Computed values

Rh5Cr [Cmmm] / r²SCAN / density of states within about 0.2 eV of the Fermi level 0.939 states/eV per atom / spin polarisation near the Fermi level 22.24 % / shear modulus (Hill average) 151.3 GPa / Young's modulus (Hill average) 375.4 GPa / largest spin moment on one atom 2.694 μB / Poisson's ratio (Hill average) 0.240
Zn4Pd2Ba3 [C2/m] / DFT-LDA / density of states within about 0.2 eV of the Fermi level 0.601 states/eV per atom
Lu3PbC [Pm-3m], on the lattice of Lu3SnC / GGA-PBEsol / density of states within about 0.2 eV of the Fermi level 0.411 states/eV per atom / shear modulus (Hill average) 73.42 GPa / Young's modulus (Hill average) 176.7 GPa / elastic constant C11 216.9 GPa / elastic constant C12 40.27 GPa / elastic constant C44 64.89 GPa
(100)-oriented ZnPdSrGe2 surface [I-4m2], 8.5 Å film / HSE (remark: doubtful) / density of states within about 0.2 eV of the Fermi level 0.324 states/eV per atom
MoTiNb2 [Fm-3m], on the lattice of Nb2WMo / optB88-vdW / density of states within about 0.2 eV of the Fermi level 1.472 states/eV per atom / mean Fermi velocity 4.415 10⁵ m/s
Ag2IrMg6 [P-3m1] / WC / density of states within about 0.2 eV of the Fermi level 0.376 states/eV per atom
Mo2Ge [I4/mmm] / r²SCAN / density of states within about 0.2 eV of the Fermi level 0.641 states/eV per atom / mean Fermi velocity 4.743 10⁵ m/s / Drude plasma energy (mean over directions) 5.518 eV / Drude plasma energy (in the basal plane) 5.487 eV / Drude plasma energy (along c) 5.580 eV / resistivity times mean free path, ρλ (mean over directions) 9.202 10⁻¹⁶ Ω m²
Ni3Ti5 [P4/mmm] / GGA-PBEsol / density of states within about 0.2 eV of the Fermi level 1.090 states/eV per atom / shear modulus (Hill average) 48.29 GPa / Young's modulus (Hill average) 131.2 GPa / elastic constant C11 219.0 GPa / elastic constant C12 104.7 GPa / elastic constant C13 142.9 GPa
Pt2SnS2Se4 [P3m1] / r²SCAN+rVV10 / density of states within about 0.2 eV of the Fermi level 0.095 states/eV per atom
AuCd-type IrMo / DFT-LDA / density of states within about 0.2 eV of the Fermi level 0.648 states/eV per atom / mean Fermi velocity 5.655 10⁵ m/s
D019 Co3Mo [P63/mmc], +1% biaxial strain in the (0001) plane, other dimensions held / PBEsol+SOC / density of states within about 0.2 eV of the Fermi level 0.786 states/eV per atom / largest spin moment on one atom 0.357 μB / largest orbital moment on one atom, in size 0.013 μB
RhAg2Ru3Mo2 [Amm2] / DFT-LDA / density of states within about 0.2 eV of the Fermi level 0.725 states/eV per atom
Rh4CoEuP2 [Immm] / HSE / density of states within about 0.2 eV of the Fermi level 0.600 states/eV per atom / spin polarisation near the Fermi level 9.46 % / largest spin moment on one atom 6.718 μB
ScPtZn [Cmcm] / GGA-PBEsol / density of states within about 0.2 eV of the Fermi level 0.493 states/eV per atom / Drude plasma energy (mean over directions) 4.972 eV / resistivity times mean free path, ρλ (mean over directions) 12.53 10⁻¹⁶ Ω m²
(110)-oriented InAu2Zr3 surface [P4/mmm], 8.7 Å film / GGA-PBEsol / density of states within about 0.2 eV of the Fermi level 1.052 states/eV per atom
Ag2BaSi2 [I4/mmm], on the lattice of BaAg2Ge2 / r²SCAN / density of states within about 0.2 eV of the Fermi level 0.360 states/eV per atom
Zn2Zr3Hf [P4mm], on the lattice of HfZr3Cu2 / HSE / density of states within about 0.2 eV of the Fermi level 0.633 states/eV per atom
MnFe3Al2 [Cmmm], at 8 GPa / vdW-DF2 / density of states within about 0.2 eV of the Fermi level 0.914 states/eV per atom / spin polarisation near the Fermi level 40.68 % / largest spin moment on one atom 1.368 μB
Al2GaAgIr2Ti3 [Amm2] / HSE / density of states within about 0.2 eV of the Fermi level 0.189 states/eV per atom
DyPd2In [Fm-3m], (110) surface, 4.7 Å film / GAM (remark: doubtful) / density of states within about 0.2 eV of the Fermi level 2.636 states/eV per atom
PdPtMn2 [Pmmm] / AM05 (remark: not the ground state) / density of states within about 0.2 eV of the Fermi level 0.467 states/eV per atom / mean Fermi velocity 5.283 10⁵ m/s / spin polarisation near the Fermi level -29.55 % / largest spin moment on one atom 3.813 μB [lab value: PdPtMn2 (L1_0 (CuAu-I type), Pt/Pd disordered, P4/mmm): ordered moment = 4.093 μB (for Mn, 296 K, neutron powder diffraction)]
NbPdCu4 [F-43m] / optB86b-vdW / density of states within about 0.2 eV of the Fermi level 0.644 states/eV per atom
TiLuN2 [R-3m] / HSE03 / density of states within about 0.2 eV of the Fermi level 0.272 states/eV per atom / mean Fermi velocity 6.746 10⁵ m/s
Sr2PdAg, (110) film, about 13 Å thick, with Li for the outermost Ag / r²SCAN (remark: doubtful) / density of states within about 0.2 eV of the Fermi level 0.552 states/eV per atom
(110)-oriented In3Hf5 surface [P4/mmm], 8.7 Å film / HSE / density of states within about 0.2 eV of the Fermi level 0.837 states/eV per atom
Au2Ca [Imma] / OFR2 / density of states within about 0.2 eV of the Fermi level 0.311 states/eV per atom
Al2Ca6O [Fm-3m], on the lattice of Ca6In2O / r²SCAN / density of states within about 0.2 eV of the Fermi level 1.011 states/eV per atom / elastic constant C11 27.50 GPa / elastic constant C12 37.38 GPa / elastic constant C44 34.06 GPa
TiAs [P-6m2], -2% biaxial strain in the (0001) plane / r²SCAN / density of states within about 0.2 eV of the Fermi level 0.308 states/eV per atom / mean Fermi velocity 3.839 10⁵ m/s / spin polarisation near the Fermi level 11.32 % / largest spin moment on one atom 0.672 μB / energy relative to the unstrained cell 8.251 meV/atom / mean in-plane stress, positive in tension -3.922 GPa
MoTaCr2C4 [Pmm2] / GGA-PBEsol / density of states within about 0.2 eV of the Fermi level 0.472 states/eV per atom
PtCaBa [P4/nmm] / WC (remark: doubtful) / density of states within about 0.2 eV of the Fermi level 0.537 states/eV per atom
Cr2La2O3Se2 [I4/mmm], on the lattice of La2Cr2O3S2 / PBEsol+U / density of states within about 0.2 eV of the Fermi level 0.123 states/eV per atom / spin polarisation near the Fermi level 100 % / largest spin moment on one atom 3.777 μB
GaAlRh2Fe2Ti2 [P-4m2] / WC / density of states within about 0.2 eV of the Fermi level 0.136 states/eV per atom